At the DFT (r2SCAN) level, CaYS2 (space group P4/mmm) shows a third-law entropy at 298.15 K of 111.64 J/(mol K).
At the DFT (r2SCAN) level, TiFe<sub>3</sub>Rh<sub>4</sub> (space group P4/mmm) shows an E<sub>hull</sub> of 48 meV per atom, a cohesive energy (E<sub>coh</sub>) of 5.44 eV per atom, a D(E<sub>F</sub>) of 0.96 per eV per atom, a γ<sub>bare</sub> of 18.16 mJ/(mol K²) and a D<sub>calc</sub> of 9.52 g/cm^3.
According to r²SCAN+U, Eu<sub>2</sub>NiO<sub>4</sub> (space group I4/mmm) has an E<sub>hull</sub> of 68 meV per atom, a D(E<sub>F</sub>) of 0.98 per eV per atom, a γ<sub>bare</sub> of 16.17 mJ/(mol K²) and a D<sub>calc</sub> of 8.20 g/cm^3.
At the DFT (r2SCAN) level, IrSi3As2 (space group P1) shows a vib. entropy (50 K) of 9.6 J/(mol K), a vib. entropy (100 K) of 38.4 J/(mol K), a vib. entropy (200 K) of 99.0 J/(mol K), a vib. entropy (298 K) of 147.0 J/(mol K), a vib. entropy (600 K) of 243.6 J/(mol K) and a vib. entropy (1000 K) of 318.0 J/(mol K).
At the DFT (r2SCAN) level, SrCrZr<sub>2</sub>N<sub>4</sub> (space group Cmcm) shows an E<sub>hull</sub> of 56 meV per atom, a cohesive energy (E<sub>coh</sub>) of 5.92 eV per atom, a D(E<sub>F</sub>) of 0.31 per eV per atom, a γ<sub>bare</sub> of 5.92 mJ/(mol K²) and a D<sub>calc</sub> of 5.98 g/cm^3.
At the DFT (r2SCAN) level, NbO (space group Pm-3m) shows a vib. entropy (50 K) of 1.4 J/(mol K), a vib. entropy (100 K) of 8.8 J/(mol K), a vib. entropy (200 K) of 26.0 J/(mol K), a vib. entropy (298 K) of 40.4 J/(mol K), a vib. entropy (600 K) of 71.2 J/(mol K) and a vib. entropy (1000 K) of 95.8 J/(mol K). In the lab, NbO (Pm-3m) shows a standard entropy of 48.1 J/(mol K) (298 K).
According to r²SCAN+rVV10, harmonic, at constant volume, MgZn<sub>3</sub>Se<sub>4</sub> (space group I-42m) (element: Mg) has a harmonic vibrational heat capacity at 298 K calculated with r2SCAN of 187.2 J/(mol K).
At the PBEsol+DMFT level, Ni<sub>4</sub>N<sub>3</sub> (space group I4/mmm) (at the lattice parameters of Mn<sub>4</sub>N<sub>3</sub>) shows a Sommerfeld coefficient of 15.876 mJ/(mol K²).
According to DFT (r2SCAN), La<sub>6</sub>Pd<sub>13</sub>Cd<sub>4</sub> (space group Im-3m) has an E<sub>hull</sub> of 0.0 meV per atom, a cohesive energy (E<sub>coh</sub>) of 4.32 eV per atom, a D(E<sub>F</sub>) of 0.32 per eV per atom, a γ<sub>bare</sub> of 17.5 mJ/(mol K²) and a D<sub>calc</sub> of 9.14 g/cm^3.
According to r²SCAN+rVV10, Ba4RhAuCl2 (space group P2/m) has an E<sub>hull</sub> of 42 meV per atom, a cohesive energy (E<sub>coh</sub>) of 4.01 eV per atom, a D(E<sub>F</sub>) of 0.62 per eV per atom, a γ<sub>bare</sub> of 11.60 mJ/(mol K²), a D<sub>calc</sub> of 5.61 g/cm^3 and a ΔE<sub>f</sub> with SOC of -1.360 eV per atom.
At the DFT (r2SCAN) level, Al2SiO (space group I-42d) shows an E<sub>hull</sub> of 430 meV per atom, a cohesive energy (E<sub>coh</sub>) of 4.62 eV per atom, a D(E<sub>F</sub>) of 0.05 per eV per atom, a γ<sub>bare</sub> of 0.48 mJ/(mol K²) and a D<sub>calc</sub> of 2.63 g/cm^3.
At the DFT (r2SCAN) level, wurtzite-stannite Ag<sub>2</sub>ZnSiS<sub>4</sub> shows a vib. entropy (50 K) of 44.8 J/(mol K), a vib. entropy (100 K) of 102.4 J/(mol K), a vib. entropy (200 K) of 195.2 J/(mol K), a vib. entropy (298 K) of 262.4 J/(mol K), a vib. entropy (600 K) of 392.8 J/(mol K) and a vib. entropy (1000 K) of 492.8 J/(mol K).
According to DFT (r2SCAN), Ca3B2N4 (space group Pnnm) has a C<sub>v</sub>(50 K) of 23.4 J/(mol K), a C<sub>v</sub>(100 K) of 74.7 J/(mol K), a C<sub>v</sub>(200 K) of 134.1 J/(mol K), a C<sub>v</sub>(298 K) of 161.1 J/(mol K), a C<sub>v</sub>(600 K) of 195.3 J/(mol K) and a C<sub>v</sub>(1000 K) of 211.5 J/(mol K).
According to r²SCAN+rVV10, Cs<sub>3</sub>SbO<sub>3</sub> (space group P2<sub>1</sub>3) has a C<sub>v</sub>(50 K) of 77.7 J/(mol K), a C<sub>v</sub>(100 K) of 114.8 J/(mol K), a C<sub>v</sub>(200 K) of 143.5 J/(mol K), a C<sub>v</sub>(298 K) of 156.1 J/(mol K), a C<sub>v</sub>(600 K) of 168.7 J/(mol K) and a C<sub>v</sub>(1000 K) of 172.2 J/(mol K).
At the r²SCAN, harmonic, at constant volume level, Ti<sub>3</sub>N<sub>5</sub> (space group P4/nmm) shows a harmonic vibrational heat capacity at 298 K calculated with r2SCAN of 146.4 J/(mol K).
At the DFT (r2SCAN) level, RuAsO4 (space group I41md) shows a vib. entropy (50 K) of 2.4 J/(mol K), a vib. entropy (100 K) of 15.6 J/(mol K), a vib. entropy (200 K) of 54.6 J/(mol K), a vib. entropy (298 K) of 92.4 J/(mol K), a vib. entropy (600 K) of 179.4 J/(mol K) and a vib. entropy (1000 K) of 252.0 J/(mol K).
According to PBEsol+DMFT, the (11-20) surface of PdGaO2 (space group R-3m) (4.4 Å film) has a Sommerfeld coefficient of 10.760 mJ/(mol K²).
According to r²SCAN+rVV10, SrIn2Se2S2 (space group Cccm) has a vib. entropy (50 K) of 39.9 J/(mol K), a vib. entropy (100 K) of 102.9 J/(mol K), a vib. entropy (200 K) of 198.1 J/(mol K), a vib. entropy (298 K) of 261.8 J/(mol K), a vib. entropy (600 K) of 380.1 J/(mol K) and a vib. entropy (1000 K) of 468.3 J/(mol K).
According to PBEsol+DMFT, Mo₃RbSe₃ (space group P6₃/m, no. 176) has a Sommerfeld coefficient of 2.107 mJ/(mol K²).
According to r²SCAN, quasi-harmonic to first order, at constant pressure, with the electrons' part, if any, Cr4GeSe8 (space group F-43m) has a heat capacity at constant pressure at room temperature (r2SCAN) of 309 J/(mol K).
At the DFT (r2SCAN) level, Cs<sub>5</sub>Au<sub>3</sub>H (space group I4/mcm) shows a vib. entropy (50 K) of 193.5 J/(mol K), a vib. entropy (100 K) of 322.2 J/(mol K), a vib. entropy (200 K) of 460.8 J/(mol K), a vib. entropy (298 K) of 544.5 J/(mol K), a vib. entropy (600 K) of 696.6 J/(mol K) and a vib. entropy (1000 K) of 810.0 J/(mol K).
At the r²SCAN+rVV10 level, Bi<sub>2</sub>O<sub>2</sub>Se (space group C2/c) shows a vib. entropy (50 K) of 33.0 J/(mol K), a vib. entropy (100 K) of 75.0 J/(mol K), a vib. entropy (200 K) of 136.5 J/(mol K), a vib. entropy (298 K) of 180.0 J/(mol K), a vib. entropy (600 K) of 262.0 J/(mol K) and a vib. entropy (1000 K) of 325.0 J/(mol K). As measured, Bi2O2Se (I4/mmm) has a standard entropy of 179.9 J/(mol K) (298 K, temperature dependence of measured decomposition pressure).
At the DFT (r2SCAN) level, SrCaZnN<sub>2</sub> (space group I4mm) shows a vib. entropy (50 K) of 9.5 J/(mol K), a vib. entropy (100 K) of 37.5 J/(mol K), a vib. entropy (200 K) of 91.0 J/(mol K), a vib. entropy (298 K) of 131.0 J/(mol K), a vib. entropy (600 K) of 210.5 J/(mol K) and a vib. entropy (1000 K) of 272.5 J/(mol K).
According to r²SCAN+rVV10, Ba2Ca2BiSbO (space group I4mm) has a C<sub>v</sub>(50 K) of 74.9 J/(mol K), a C<sub>v</sub>(100 K) of 126.7 J/(mol K), a C<sub>v</sub>(200 K) of 158.9 J/(mol K), a C<sub>v</sub>(298 K) of 166.6 J/(mol K), a C<sub>v</sub>(600 K) of 172.9 J/(mol K) and a C<sub>v</sub>(1000 K) of 173.6 J/(mol K).
According to PBEsol+DMFT, D019 Fe<sub>3</sub>Sn (under uniaxial strain of +0.5% in the [1-100] direction) has a Sommerfeld coefficient of 192.08 mJ/(mol K²).
At the PBEsol, harmonic level, Sc2Co (space group I4/mcm) shows an edge ratio ν<sub>high</sub>/ν<sub>low</sub> of the lowest-frequency vibrational band gap calculated with PBEsol (1 if no gap opens) of 1, a phonon zero-point energy (ZPE) with the PBEsol functional of 29.2 meV per atom and a vibrational entropy at 298 K (PBEsol) of 103.5 J/(mol K).
At the PET-MAD, harmonic, at constant volume, on a structure that the potential relaxed and DFT didn't level, SbSiSe4 (space group C2/m) shows a MLIP harmonic C<sub>V</sub>(298 K) of 139.2 J/(mol K).
At the DFT (r2SCAN) level, Li<sub>4</sub>Ce<sub>3</sub>Ge<sub>4</sub> (space group Immm) shows an E<sub>hull</sub> of 0.0 meV per atom, a cohesive energy (E<sub>coh</sub>) of 3.78 eV per atom, a D(E<sub>F</sub>) of 0.56 per eV per atom, a γ<sub>bare</sub> of 14.5 mJ/(mol K²) and a D<sub>calc</sub> of 5.44 g/cm^3.
According to r²SCAN+rVV10, AsTe (space group P-3m1) has an E<sub>hull</sub> of 37 meV per atom, a cohesive energy (E<sub>coh</sub>) of 2.75 eV per atom, a D(E<sub>F</sub>) of 0.04 per eV per atom, a γ<sub>bare</sub> of 0.20 mJ/(mol K²), a D<sub>calc</sub> of 6.29 g/cm^3 and a ΔE<sub>f</sub> with SOC of 0.034 eV per atom.
According to DFT (r2SCAN), Al<sub>2</sub>Sn(BO<sub>3</sub>)<sub>2</sub>F<sub>2</sub> (space group I4<sub>1</sub>/amd) has a C<sub>v</sub>(50 K) of 23 J/(mol K), a C<sub>v</sub>(100 K) of 70 J/(mol K), a C<sub>v</sub>(200 K) of 152 J/(mol K), a C<sub>v</sub>(298 K) of 204 J/(mol K), a C<sub>v</sub>(600 K) of 276 J/(mol K) and a C<sub>v</sub>(1000 K) of 304 J/(mol K).
At the DFT (r2SCAN) level, Ti<sub>12</sub>TaSn<sub>3</sub> (space group Pmmm) shows an E<sub>hull</sub> of 24 meV per atom, a cohesive energy (E<sub>coh</sub>) of 4.86 eV per atom, a D(E<sub>F</sub>) of 0.98 per eV per atom, a γ<sub>bare</sub> of 36.8 mJ/(mol K²), a D<sub>calc</sub> of 6.42 g/cm^3 and a ΔE<sub>f</sub> with SOC of -0.236 eV per atom.
According to DFT (r2SCAN), Y<sub>2</sub>AlGe<sub>2</sub> (space group P4/mbm) has an E<sub>hull</sub> of 24 meV per atom, a cohesive energy (E<sub>coh</sub>) of 4.72 eV per atom, a D(E<sub>F</sub>) of 0.38 per eV per atom, a γ<sub>bare</sub> of 4.55 mJ/(mol K²) and a D<sub>calc</sub> of 5.51 g/cm^3.